| Formula | Space group | Case | measured | Theory | Remark | Highest Γ-point phonon frequency [cm⁻¹] |
|---|---|---|---|---|---|---|
| rock-salt CaSe | Fm-3m | at 6 GPa | CaSe (Fm-3m) at ambient pressure: highest zone-centre phonon = 168 cm⁻¹ (single crystal, infrared reflection) | PET-OMAD-S (machine-learned potential) | without LO-TO splitting | 220 |
| wurtzite MgSe | P63mc | external pressure of 1.5 GPa | - | PBEsol | without LO-TO splitting | 300 |
| BaS | Fm-3m | on the lattice of PbS | unstrained BaS (NaCl type, Fm-3m): zone-centre TO phonon = 158 cm⁻¹ | PBE | without LO-TO splitting | 208 |
| Rb2NaScF6 | Fm-3m | - | - | r2SCAN+rVV10 | without LO-TO splitting | 525 |
| AlB2-type NbB2 | P6/mmm | - | - | PBEsol | without LO-TO splitting | 818 |
| hexagonal YAlO3 | P63/mmc | - | - | PBEsol | without LO-TO splitting | 849 |
| As1 In3 P2 | I-4m2 | - | - | PET-OMAD-S (machine-learned potential) | without LO-TO splitting | 314 |
| NiAs-type SnCu | - | external pressure of 4 GPa | - | r2SCAN | without LO-TO splitting | 253 |
| zinc-blende CdTe | F-43m | biaxial ε∥ = +2.25%, (111) plane | unstrained CdTe (F-43m): highest zone-centre phonon = 141 cm⁻¹ (Raman scattering) | PBEsol | without LO-TO splitting | 138 |
| AlCl3F6 | R-3 | - | - | HSE06 | without LO-TO splitting | 612 |
| Ge1 Mg1 P2 | I-42d | - | - | PET-OMAD-S (machine-learned potential) | without LO-TO splitting | 374 |
| antiperovskite Sc3InC | Pm-3m | - | - | PBEsol | without LO-TO splitting | 451 |
| fluorite-type CoSi2 | Fm-3m | +2% uniaxial strain along [110] | - | LDA | without LO-TO splitting | 355 |
| Ag1 Ni1 Ru2 | P4/mmm | - | - | PET-OMat-S (machine-learned potential) | without LO-TO splitting | 234 |
| SrWS4 | I41/a | - | - | PBEsol | without LO-TO splitting | 474 |
| KLiSe | P4/nmm | +0.75% biaxial strain in the (110) plane | - | PBEsol | without LO-TO splitting | 372 |
| C2 V1 W1 | P-3m1 | - | - | MACE-MPA-0 (machine-learned potential) | without LO-TO splitting | 633 |
| TiTaW2 | P4mm | - | - | r2SCAN | without LO-TO splitting | 277 |
| In1 N2 Sc1 | P-4m2 | - | - | PET-MAD-S 1.6 (machine-learned potential) | without LO-TO splitting | 585 |
| AuPd2In | P-3m1 | - | - | r2SCAN | without LO-TO splitting | 215 |
| Al1 F4 O2 V1 | Pc | - | - | r2SCAN+rVV10 | without LO-TO splitting | 1009 |
| Ta2WN3 | P-62m | - | - | r2SCAN | without LO-TO splitting | 666 |
| CsCl-type YTl | Pm-3m | - | - | PBEsol | without LO-TO splitting | 102 |
| Ga1 I2 In1 | Amm2 | - | - | r2SCAN+rVV10 | without LO-TO splitting | 105 |
| Cu2 Mo1 Ti1 | Pmmm | - | - | PET-OMat-S (machine-learned potential) | without LO-TO splitting | 257 |
| B7 Na3 O12 | P-1 | - | - | r2SCAN | without LO-TO splitting | 1496 |
| B1 NaCl | - | external pressure of 8 GPa | NaCl (Fm-3m): highest zone-centre phonon = 164 cm⁻¹ (film, far-infrared transmission) | PBEsol | without LO-TO splitting | 259 |
| Ag1 Cu2 Ru1 | P4/mmm | - | - | r2SCAN | without LO-TO splitting | 232 |
| zinc-blende AlAs | F-43m | -1% biaxial strain in the (111) plane | unstrained AlAs (zinc blende, F-43m): highest zone-centre phonon = 363 cm⁻¹ (Raman) | PBEsol | without LO-TO splitting | 360 |
| Pb1 Pd3 | Pm-3m | - | - | PET-OMAD-S (machine-learned potential) | without LO-TO splitting | 179 |
| Co2 Ga1 Ge1 Pt2 | P-6m2 | - | - | MACE-MPA-0 (machine-learned potential) | without LO-TO splitting | 215 |
| As2 K4 Zn1 | R-3m | biaxial ε∥ = +1%, (0001) plane | - | PET-MAD-S 1.6 (machine-learned potential) | without LO-TO splitting | 334 |